calcium gallium arsenide CaGa₂As₂ [P6₃/mmc, #194], at 600 kelvin by r2SCAN -> lattice thermal conductivity 3.5 W/(m K), isotopically pure lattice thermal conductivity 3.5 W/(m K), lattice thermal conductivity in 100 nm grains 2.7 W/(m K), lattice thermal diffusivity 2.0 mm²/s, isochoric heat capacity 1.78 MJ/(m³ K), heat capacity weighted anharmonic linewidth percent of frequency 2.2
BiCoIrO6 [P42nm], at 600 K by r²SCAN+U -> lattice thermal conductivity 4.8 W/(m K), isotopically pure lattice thermal conductivity 4.8 W/(m K), lattice thermal conductivity in 100 nm grains 3.5 W/(m K), lattice thermal diffusivity 1.5 mm²/s, isochoric heat capacity 3.27 MJ/(m³ K), heat capacity weighted anharmonic linewidth percent of frequency 3.1
HfO2 [Pca21], at 600 K by r2SCAN -> lattice thermal conductivity 5.5 W/(m K), isotopically pure lattice thermal conductivity 5.5 W/(m K), lattice thermal conductivity in 100 nm grains 4.2 W/(m K), lattice thermal diffusivity 1.6 mm²/s, isochoric heat capacity 3.44 MJ/(m³ K), heat capacity weighted anharmonic linewidth percent of frequency 3.7
K₃NpO₄(OH)₂·2H₂O [P2₁/c, #14], at 300 kelvin by r2SCAN -> lattice thermal conductivity 1.0 W/(m K), isotopically pure lattice thermal conductivity 1.0 W/(m K), lattice thermal conductivity in 100 nm grains 0.97 W/(m K), lattice thermal diffusivity 0.48 mm²/s, isochoric heat capacity 2.16 MJ/(m³ K)
Cs2 I6 O18 Sn1 [R3̄, #148], at 600 kelvin by r2SCAN -> lattice thermal conductivity 0.75 W/(m K), isotopically pure lattice thermal conductivity 0.75 W/(m K), lattice thermal conductivity in 100 nm grains 0.71 W/(m K), lattice thermal diffusivity 0.34 mm²/s, isochoric heat capacity 2.20 MJ/(m³ K), heat capacity weighted anharmonic linewidth percent of frequency 7.8
lanthanum tantalum nitride LaTaN₃ [Cm, #8], at 300 kelvin by r2SCAN -> lattice thermal conductivity 7.1 W/(m K), isotopically pure lattice thermal conductivity 7.1 W/(m K), lattice thermal conductivity in 100 nm grains 4.7 W/(m K), lattice thermal diffusivity 3.1 mm²/s, isochoric heat capacity 2.30 MJ/(m³ K), heat capacity weighted anharmonic linewidth percent of frequency 1.4
barium rhodium oxide Ba₃Rh₂O₉ [R3̄c, #167], at 600 kelvin by r2SCAN -> lattice thermal conductivity 1.3 W/(m K), isotopically pure lattice thermal conductivity 1.3 W/(m K), lattice thermal conductivity in 100 nm grains 1.1 W/(m K), lattice thermal diffusivity 0.46 mm²/s, isochoric heat capacity 2.72 MJ/(m³ K), heat capacity weighted anharmonic linewidth percent of frequency 4.6
Ca1 Nb1 O6 Sb1 [P3̄1c, #163], at 300 kelvin by r2SCAN -> lattice thermal conductivity 6.3 W/(m K), isotopically pure lattice thermal conductivity 6.3 W/(m K), lattice thermal conductivity in 100 nm grains 4.3 W/(m K), lattice thermal diffusivity 2.7 mm²/s, isochoric heat capacity 2.32 MJ/(m³ K), heat capacity weighted anharmonic linewidth percent of frequency 2.0
Al1 Li1 P2 S6 [C2/c, #15], at 600 kelvin by r²SCAN+rVV10 -> lattice thermal conductivity (a) 2.7 W/(m K), lattice thermal conductivity (b) 2.9 W/(m K), lattice thermal conductivity (c) 0.74 W/(m K)
Ag1 Ba2 O8 P2 [C2/m, #12], at 300 kelvin by r2SCAN -> lattice thermal conductivity (a) 3.2 W/(m K), lattice thermal conductivity (b) 3.2 W/(m K), lattice thermal conductivity (c) 2.5 W/(m K)
InAlO3 [R-3], at 300 K by r2SCAN -> lattice thermal conductivity 13 W/(m K), isotopically pure lattice thermal conductivity 13 W/(m K), lattice thermal conductivity in 100 nm grains 7.0 W/(m K), lattice thermal diffusivity 4.6 mm²/s, isochoric heat capacity 2.86 MJ/(m³ K), heat capacity weighted anharmonic linewidth percent of frequency 1.4
LiBaP [P63/mmc], at 300 K by r²SCAN+rVV10 -> lattice thermal conductivity (a) 3.6 W/(m K), lattice thermal conductivity (b) 3.6 W/(m K), lattice thermal conductivity (c) 3.2 W/(m K)
RbLuO2 [R-3m], at 600 K by r2SCAN -> lattice thermal conductivity (a) 4.9 W/(m K), lattice thermal conductivity (b) 4.9 W/(m K), lattice thermal conductivity (c) 2.4 W/(m K)
dibarium trisilicate [P2₁, #4], at 300 kelvin by r2SCAN -> lattice thermal conductivity 1.6 W/(m K), isotopically pure lattice thermal conductivity 1.6 W/(m K), lattice thermal conductivity in 100 nm grains 1.3 W/(m K), lattice thermal diffusivity 0.87 mm²/s, isochoric heat capacity 1.80 MJ/(m³ K), heat capacity weighted anharmonic linewidth percent of frequency 3.0
barium silver tin selenide BaAg₂SnSe₄ [I222, #23], at 300 kelvin by r²SCAN+rVV10 -> lattice thermal conductivity (a) 0.67 W/(m K), lattice thermal conductivity (b) 0.45 W/(m K), lattice thermal conductivity (c) 0.47 W/(m K); vs expt.: thermal conductivity 0.5 W/(m K) (300 K, total thermal conductivity), thermal conductivity 0.5 W/(m K) (298 K, lattice part)
CaGd2O4 [Fd-3m], at 300 K by r2SCAN -> lattice thermal conductivity 12 W/(m K), isotopically pure lattice thermal conductivity 12 W/(m K), lattice thermal conductivity in 100 nm grains 5.5 W/(m K), lattice thermal diffusivity 5.7 mm²/s, isochoric heat capacity 2.12 MJ/(m³ K), heat capacity weighted anharmonic linewidth percent of frequency 2.0
Ti7SiN8 [Fm-3m], at 600 K by r2SCAN (remark: metallic, and in good metals electrons carry most of the heat; by r2SCAN, their part is 21 W/(m K) at 300 K; the lattice part leaves out scattering by electrons, so may be too high) -> lattice thermal conductivity 8.4 W/(m K), isotopically pure lattice thermal conductivity 8.5 W/(m K), lattice thermal conductivity in 100 nm grains 5.4 W/(m K), lattice thermal diffusivity 2.1 mm²/s, isochoric heat capacity 4.10 MJ/(m³ K), heat capacity weighted anharmonic linewidth percent of frequency 6.1
BaZnAsF [P4/nmm], at 300 K by r2SCAN -> lattice thermal conductivity 4.1 W/(m K), isotopically pure lattice thermal conductivity 4.1 W/(m K), lattice thermal conductivity in 100 nm grains 2.9 W/(m K), lattice thermal diffusivity 2.2 mm²/s, isochoric heat capacity 1.84 MJ/(m³ K), heat capacity weighted anharmonic linewidth percent of frequency 2.3
ZnTa2O6 [Pbcn], at 300 K by r2SCAN -> lattice thermal conductivity (a) 3.1 W/(m K), lattice thermal conductivity (b) 2.4 W/(m K), lattice thermal conductivity (c) 4.0 W/(m K)
lead manganese tin oxide PbMn₂SnO₈ [Cmmm, #65], at 600 kelvin by r²SCAN+U -> lattice thermal conductivity 8.5 W/(m K), isotopically pure lattice thermal conductivity 8.5 W/(m K), lattice thermal conductivity in 100 nm grains 6.4 W/(m K), lattice thermal diffusivity 2.5 mm²/s, isochoric heat capacity 3.42 MJ/(m³ K), heat capacity weighted anharmonic linewidth percent of frequency 2.9
H2 O5 Sr3 V2 [Immm, #71], at 300 kelvin by r2SCAN -> lattice thermal conductivity 8.0 W/(m K), isotopically pure lattice thermal conductivity 8.0 W/(m K), lattice thermal conductivity in 100 nm grains 4.9 W/(m K), lattice thermal diffusivity 3.2 mm²/s, isochoric heat capacity 2.48 MJ/(m³ K), heat capacity weighted anharmonic linewidth percent of frequency 1.8
manganese aluminum chromium selenide Mn₂AlCr₃Se₈ [R3̄m, #166], at 600 kelvin by r2SCAN -> lattice thermal conductivity 4.6 W/(m K), isotopically pure lattice thermal conductivity 4.7 W/(m K), lattice thermal conductivity in 100 nm grains 2.9 W/(m K), lattice thermal diffusivity 2.5 mm²/s, isochoric heat capacity 1.88 MJ/(m³ K), heat capacity weighted anharmonic linewidth percent of frequency 1.7
vanadyl hydroxide [C2/c, #15], at 600 kelvin by r²SCAN+U+rVV10 -> lattice thermal conductivity (a) 7.0 W/(m K), lattice thermal conductivity (b) 9.1 W/(m K), lattice thermal conductivity (c) 12 W/(m K)
SrPdO3 [Cmcm], at 300 K by r2SCAN -> lattice thermal conductivity (a) 40 W/(m K), lattice thermal conductivity (b) 14 W/(m K), lattice thermal conductivity (c) 21 W/(m K)
Al1 Be1 Na3 O8 Si2 [P2₁2₁2, #18], at 600 kelvin by r2SCAN -> lattice thermal conductivity 2.5 W/(m K), isotopically pure lattice thermal conductivity 2.5 W/(m K), lattice thermal conductivity in 100 nm grains 2.2 W/(m K), lattice thermal diffusivity 0.83 mm²/s, isochoric heat capacity 3.05 MJ/(m³ K), heat capacity weighted anharmonic linewidth percent of frequency 5.5
chromium niobium sulfide CrNbS₅ [P2₁/m, #11], at 600 kelvin by r²SCAN+rVV10 (remark: metallic, and in good metals electrons carry most of the heat; the lattice part leaves out scattering by electrons, so may be too high) -> lattice thermal conductivity 3.7 W/(m K), isotopically pure lattice thermal conductivity 3.7 W/(m K), lattice thermal conductivity in 100 nm grains 2.9 W/(m K), lattice thermal diffusivity 1.7 mm²/s, isochoric heat capacity 2.13 MJ/(m³ K), heat capacity weighted anharmonic linewidth percent of frequency 1.8
bismuth indium iridium oxide BiIn₂IrO₈ [Cmmm, #65], at 600 kelvin by r2SCAN -> lattice thermal conductivity (a) 6.9 W/(m K), lattice thermal conductivity (b) 4.7 W/(m K), lattice thermal conductivity (c) 9.1 W/(m K)
SrCaAuAs [F-43m], at 300 K by r²SCAN+rVV10 -> lattice thermal conductivity 1.1 W/(m K), isotopically pure lattice thermal conductivity 1.1 W/(m K), lattice thermal conductivity in 100 nm grains 0.90 W/(m K), lattice thermal diffusivity 0.69 mm²/s, isochoric heat capacity 1.61 MJ/(m³ K), heat capacity weighted anharmonic linewidth percent of frequency 6.2
cobalt titanium fluoride CoTiF₆ [R3̄, #148], at 300 kelvin by r²SCAN+U -> lattice thermal conductivity (a) 3.7 W/(m K), lattice thermal conductivity (b) 3.7 W/(m K), lattice thermal conductivity (c) 5.2 W/(m K)
BABF [P6̄2c, #190], at 600 kelvin by r2SCAN -> lattice thermal conductivity 1.7 W/(m K), isotopically pure lattice thermal conductivity 1.8 W/(m K), lattice thermal conductivity in 100 nm grains 1.6 W/(m K), lattice thermal diffusivity 0.58 mm²/s, isochoric heat capacity 3.00 MJ/(m³ K), heat capacity weighted anharmonic linewidth percent of frequency 5.4
O3-NaRhO₂ [R3̄m, #166], at 300 kelvin by r2SCAN -> lattice thermal conductivity 39 W/(m K), isotopically pure lattice thermal conductivity 39 W/(m K), lattice thermal conductivity in 100 nm grains 24 W/(m K), lattice thermal diffusivity 13 mm²/s, isochoric heat capacity 3.00 MJ/(m³ K), heat capacity weighted anharmonic linewidth percent of frequency 1.0
zinc vanadium oxide Zn₂V₃O₈ [C2/m, #12], at 300 kelvin by r²SCAN+U -> lattice thermal conductivity 5.0 W/(m K), isotopically pure lattice thermal conductivity 5.0 W/(m K), lattice thermal conductivity in 100 nm grains 3.4 W/(m K), lattice thermal diffusivity 1.7 mm²/s, isochoric heat capacity 2.94 MJ/(m³ K), heat capacity weighted anharmonic linewidth percent of frequency 4.5